Calculated properties

strontium thioindate (SrIn2S4) [I422, no. 97] by PBEsol -> volume 25.2 Å³ per atom [experiment: SrIn2S4 (Fddd): volume 25.66 Å³/atom (diffraction)]
Sn2TiMnLa [I-4m2, no. 119] by MACE-MPA-0 (machine-learned potential) (remark: without LO-TO splitting) -> top optical phonon 219 cm⁻¹
TaAm2CeO6 [P21/c, no. 14] by r2SCAN+U (remark: One compound that might be among its lowest competing phases, Ce5Am11O24 (structure by analogy, space group P1, with 40 atoms in its primitive cell), went uncalculated, so the energy above the hull may be too low) -> energy above hull 22 meV/atom
NbSr2Na3Se6 [C2/m, no. 12] by r2SCAN+rVV10 -> energy of formation -1.51 eV per atom
chromium(II) orthophosphate (Cr3(PO4)2) [P-1, no. 2] by r2SCAN+U -> Neel temperature 46 K, mean field temperature 170 K, Curie Weiss temperature -165 K, magnon bandwidth 25 meV, fastest magnon speed 6.4 km/s, slowest magnon speed 1.5 km/s
SrHfO3 [Pnma] by r2SCAN -> nearest neighbours (Hf–O) 2.08 Å, nearest neighbours (Sr–O) 2.53 Å
ZnCa3P [Pnma, no. 62] by r2SCAN+rVV10 -> nearest neighbours (Ca–P) 2.89 Å, nearest neighbours (Ca–Zn) 3.03 Å
VMgCsF6 [Imma, no. 74], temperature: 300, mass of: Mg, mass: 50.9 by Boltzmann equation in r2SCAN+U, with Mg's mass set to 50.9 (remark: without scattering by spins) -> mean lattice thermal conductivity at 300 K by the Boltzmann equation in r2SCAN+U, with one element's mass changed 1.50 W/(m K), lattice thermal conductivity in its best direction at 300 K by the Boltzmann equation in r2SCAN+U, with one element's mass changed 1.56 W/(m K), lattice thermal conductivity in its worst direction at 300 K by the Boltzmann equation in r2SCAN+U, with one element's mass changed 1.43 W/(m K), ratio of the best direction's lattice thermal conductivity to the worst's at 300 K by the Boltzmann equation in r2SCAN+U, with one element's mass changed 1.10, mean lattice thermal conductivity with one isotope of each element at 300 K by the Boltzmann equation in r2SCAN+U, with one element's mass changed 1.51 W/(m K), lattice thermal conductivity along a at 300 K by the Boltzmann equation in r2SCAN+U, with one element's mass changed 1.52 W/(m K)
PdAuCa2 [Fm-3m, no. 225] by HSE06 -> lowest optical phonon at the zone centre (negative if imaginary) 48.84 cm⁻¹
TeSe3O [P1] by r2SCAN+rVV10 -> bulk modulus 15 GPa
Fm-3m LiBr(100) on an I4/mmm Ba2ZrO4(001) substrate by r2SCAN+rVV10 with HSE06 band edges -> valence offset (film less substrate) -1.36 eV, conduction offset (film less substrate) 0.165 eV
Ru2Ba3O10 [P-1, no. 2] by Boltzmann equation in r2SCAN (remark: without scattering by spins) -> ratio of the best direction's lattice thermal conductivity to the worst's at 300 K by the Boltzmann equation in r2SCAN 1.35, lattice thermal conductivity in its worst direction at 300 K by the Boltzmann equation in r2SCAN 1.12 W/(m K), mean lattice thermal conductivity at 300 K by the Boltzmann equation in r2SCAN 1.37 W/(m K)
Ir5AuZn6 [Immm] by r2SCAN -> interband ε2 (3 eV) 11, interband ε2 (5 eV) 6.1
junction between In0.0625Al0.0625Ga0.875Sb and Al0.1875Ga0.8125Sb (substrate: GaSb(001)) by HSE06+SOC -> electron barrier from the first layer into the second 0.138 eV, hole barrier from the first layer into the second 0.079 eV, computed first layer's gap 0.583 eV, computed second layer's gap 0.800 eV
NbRhNi4 [F-43m] by PET-OMat-S (machine-learned potential) -> longitudinal speed of sound in a polycrystal 6.069 km/s, transverse speed of sound in a polycrystal 3.278 km/s, elastic Debye temperature 471.8 K
Ruddlesden-Popper ZrBa2O4, temp. 300 K by r2SCAN -> median free path (heat carriers) 13 nm, median speed (heat carriers) 2.9 km/s, median lifetime (heat carriers) 4.1 ps
Zr2Co2Ga [Immm] by r2SCAN (remark: metallic, and in good metals electrons carry most of the heat) -> bulk over shear modulus 2.58, longitudinal sound speed 5.30 km/s, transverse sound speed 2.68 km/s, mean sound speed 3.01 km/s, Debye temperature 355 K, minimum lattice thermal conductivity 0.93 W/(m K)
CdMgS2 [Pmn21], +1.2% uniaxial strain along [001] by r2SCANh -> computed band gap 3.04 eV
LaBaTe2 [R-3m, no. 166] by SOGGA -> volume 35.9 Å³ per atom
Al2TaHf [P4/mmm, no. 123] by r2SCAN -> states at Fermi level with spin-orbit coupling 0.54 per eV per atom, cohesive energy with spin-orbit coupling 5.50 eV/atom
TaMo2O8 [Cm] by GW (G0W0 from r2SCAN) -> computed least direct gap 2.10 eV, computed band gap with spin-orbit coupling 1.86 eV, quasiparticle weight at valence top 0.70, quasiparticle weight at conduction bottom 0.73
Sn6In5Sr4 [Cmc21, no. 36] by r2SCAN -> states at Fermi level with spin-orbit coupling 0.27 per eV per atom
SnCdAg2SeS3 [Cm, no. 8] by r2SCAN+rVV10 and r2SCAN (remark: signs depend on the cell's orientation) -> piezoelectric strain coefficient (d11) 0.7 pC/N, piezoelectric strain coefficient (d12) 0.6 pC/N, piezoelectric strain coefficient (d13) -0.9 pC/N, piezoelectric strain coefficient (d15) 21.1 pC/N, piezoelectric strain coefficient (d24) -17.6 pC/N, piezoelectric strain coefficient (d26) -2.8 pC/N
RuCo3Cu [R3m] by r2SCAN -> density of states within about 0.2 eV of the Fermi level 0.813 states/eV per atom, spin polarisation near the Fermi level -28.48 %, largest spin moment on one atom 1.920 μB
Ag3FeF7 [Cmmm, no. 65], bromine on the fluorine site (2-fold site), 14.3% Br doping by AM05 (remark: not the ground state) -> density of states within about 0.4 eV of the Fermi level 0.621 states/eV per atom, spin polarisation near the Fermi level 11.64 %, net spin moment of the cell 4.059 μB, largest spin moment on one atom 3.623 μB
RuMn7 [Im-3m, no. 229] by HSE06 (remark: doubtful) -> lowest optical phonon at the zone centre (negative if imaginary) -36.16 cm⁻¹
sodium hydroselenide (NaHSe) [P4/nmm, no. 129] by rev-vdW-DF2 -> onset of strong absorption (10 per μm) 4.280 eV, reflectance at 589 nm 13.03 %, refractive index at 589 nm 2.130, extinction coefficient at 589 nm 0.001, refractive index at 193 nm 1.863
Zn11Sr [I41/amd, no. 141] by r2SCAN -> plasma frequency 4.18 eV, rms Fermi velocity 8.10 ×10⁵ m/s, resistivity times mean free path 24.4 ×10⁻¹⁶ Ω m², lowest plasma frequency 3.84 eV, highest plasma frequency 4.33 eV, resistivity times mean free path along best axis 23.1 ×10⁻¹⁶ Ω m²
Al2BaB2O7 [Cmcm, no. 63] by PBEsol -> mean electron mass 0.44 electron masses
Au2BaO4 [I41/a, no. 88] by r2SCAN -> electronic permittivity 5.84, ionic permittivity 4.30, refractive index 2.42, birefringence 0.354, reflectance below the gap 0.172, electronic polarisability 15.8 Å³ per formula unit
GdSc4 [I4/mmm] by MVS (remark: not the ground state) -> density of states within about 0.2 eV of the Fermi level 0.931 states/eV per atom, spin polarisation near the Fermi level 9.22 %, largest spin moment on one atom 7.204 μB
AlNi2Mg3 [Fd-3m, no. 227] by r2SCAN -> resistivity at 300 K 9.9 μΩ cm